ScFeO3 (alloy, R3c, hexagonal axes, Z = 6, synchrotron and neutron powder diffraction) | experimental | unit cell volume 328.5 Å³
BN (zincblende, F-43m, Z = 4) | experimental | unit cell volume 47.36 Å³
Ni18Bi3AsS16 (arsenohauchecornite, tetragonal, I4/mmm, 76 atoms per cell) | experimental | unit cell volume 1140 Å³
V2GaSn2 (Cmce, 40 atoms per cell, diffraction) | experimental | unit cell volume 707.7 Å³
AgGd (CsCl type, Pm-3m, 2 atoms per cell, 298 K) | experimental | unit cell volume 48.63 Å³
Hg4OF6 (P63mc, 22 atoms per cell, diffraction) | experimental | unit cell volume 312.1 Å³
RbCoF3 (perovskite, Pm-3m, 5 atoms per cell) | experimental | unit cell volume 69.73 Å³
CoRhMnGe (LiMgPdSn-type (Y-type) cubic Heusler, F-43m, 16 atoms per cell, 300 K, powder XRD) | experimental | unit cell volume 204.3 Å³
CaPd2Ge2 (ThCr2Si2-type tetragonal, I4/mmm, Z = 2, 300 K, powder XRD) | experimental | unit cell volume 186.2 Å³
Pr2Co7B3 (P6/mmm, Z = 2, diffraction) | experimental | unit cell volume 291.7 Å³
LaNi5 (CaCu5 type, P6/mmm, 6 atoms per cell, 298 K) | experimental | unit cell volume 86.69 Å³
NbS2 (rhombohedral, R3m, hexagonal axes, 9 atoms per cell) | experimental | unit cell volume 172 Å³